[G0W0@r2SCAN] defect chalcopyrite cadmium aluminum selenide [#82]: minimum direct gap from r²SCAN-based G₀W₀ = 3.71 eV, energy of the minimum direct gap above Eg in r²SCAN-based G₀W₀ = 0.00 eV [measured: band gap = 3.08 eV (13 K, optical energy gap)]